First-principles data

With r2SCAN meta-GGA, we obtain for hexagonal YRh6Sb4 (space group P-6m2) an imaginary dielectric function ε2 (interband only) at 3 eV of 13 and an imaginary dielectric function ε2 (interband only) at 5 eV of 8.9.
Calculations on cubic Mg2FeH6 (space group Fm-3m) with r2SCAN meta-GGA yield a volume of 7 Å^3/atom. Measurements on it find a volume of 7.38 Å³/atom (diffraction).
Calculations on monoclinic AgGaSn (space group Cm) with r2SCAN meta-GGA yield a mean Bader effective charge QB of Ag of -0.21 e, a mean Bader effective charge QB of Ga of 0.03 e and a mean Bader effective charge QB of Sn of 0.18 e.
With r2SCAN meta-GGA, we obtain for TaFeNiRu (space group Pmmm) a 5d-projected local density of states at the Fermi level per eV per tantalum atom of 0.28, a 3d-projected local density of states at the Fermi level per eV per iron atom of 0.65, a 3d-projected local density of states at the Fermi level per eV per nickel atom of 0.32 and a 4d-projected local density of states at the Fermi level per eV per ruthenium atom of 0.41.
Calculations on Cs2TlInSb2 (space group P-1) (temperature: 300) with r2SCAN+rVV10 yield a lattice thermal conductivity along the most conductive direction at room temperature (BTE, r2SCAN) of 0.67 W/mK, a mean κ_lat at room temperature with no phonon–isotope scattering (r2SCAN phonon BTE) of 0.58 W/mK, a 4ph scattering rate Γ_4ph normalised by the total rate for heat-carrying modes at room temperature (BTE with r2SCAN force constants) of 8.5 %, a phonon mean-free-path at a normalised accumulated thermal conductivity of 0.5 at room temperature (Peierls–Boltzmann equation, r²SCAN) of 14.4 nm, a lattice contribution to the thermal conductivity along a at room temperature (Boltzmann transport, r2SCAN functional) of 0.57 W/mK and a component of the lattice thermal conductivity tensor along b at room temperature (DFT-r2SCAN, BTE) of 0.62 W/mK.
Calculations on monoclinic SrCuAs2O7 (space group P2_1/c) with r2SCAN+U yield a shortest As–O bond length of 1.65 Å, a shortest Cu–O bond length of 1.92 Å and a shortest Sr–O bond length of 2.51 Å.
With r2SCAN+rVV10, we obtain for a (010)-oriented triclinic K2SnSe3 surface (space group P-1) (top layer K, then Se) an E_surf of 0.3 J m⁻².
Calculations on a (111)-oriented cubic YbPb3 surface (space group Pm-3m) (8.3 Å film) with r2SCAN+SOC yield a calculated electronic band gap of 0.0 eV. In experiments on bulk YbPb3 (L1_2, Pm-3m), the band gap is 0 eV (a metal, no gap).
With r2SCAN meta-GGA, we obtain for LaIr2Ga2 (space group P4/nmm) a ΔHf of -0.8 eV atom⁻¹.
With r2SCAN meta-GGA, we obtain for orthorhombic SrTiO3 (space group Imma) a mean Bader effective charge QB of Sr of 1.63 e, a mean Bader effective charge QB of Ti of 2.34 e and a mean Bader effective charge QB of O of -1.32 e.
With HSE06 fit to orders, we obtain for spinel HgCr2O4 (transition: Curie) a HSE06 Weiss constant from a fit to ordered spin states of 18 K. In the lab, it shows a Curie-Weiss temperature of -32 K (on a polycrystal).
With r2SCAN meta-GGA, we obtain for cubic CoNiZnGa (space group F-43m) a real dielectric function ε1(633 nm) of -8.2 and an Im(ε) at 633 nm of 19.
Calculations on monoclinic RbCdBr2F (space group P2_1/m) with r2SCAN+rVV10 yield a ΔE(VB1–VB2) of 0.10 eV.
With r2SCAN meta-GGA, we obtain for monoclinic Mg2HfTiN4 (space group P2/m) (+1% uniaxial strain along [001]) a volume of 11 Å^3/atom.
Calculations on Zr on Sc's site in Sc4C3 (space group I-43d) with r2SCAN with HSE06 band edges (remark: further charges may be stable) yield a donor level (+/0) above Ev of 1.01 eV and a donor level (+/0) below Ec of 0.00 eV.
Calculations on K2AuP (space group Cmcm) with r2SCAN+rVV10 yield a Vzz(K) of -1.22 ×10²¹ V/m², a (Vxx − Vyy)/Vzz at the K site of 0.86, a K quadrupolar coupling constant CQ (absolute value) of 1.77 MHz, a highest nuclear quadrupole resonance frequency of potassium of 0.989 MHz, a Vzz(P) of -3.75 ×10²¹ V/m² and a (Vxx − Vyy)/Vzz at the P site of 0.20.